| Formula | Space group | System | Theory | GGA-RPBE atomic volume [Å^3/atom] | Formation energy computed using the RPBE functional [eV per atom] | RPBE max. site moment [μ_B] | lab value |
|---|---|---|---|---|---|---|---|
| Ti5Ga3 | I4/mcm | compare: elements | RPBE | 16.86 | -0.410 | 0.50 | Ti5Ga3 (P63/mcm): volume 16.55 Å³/atom (diffraction) |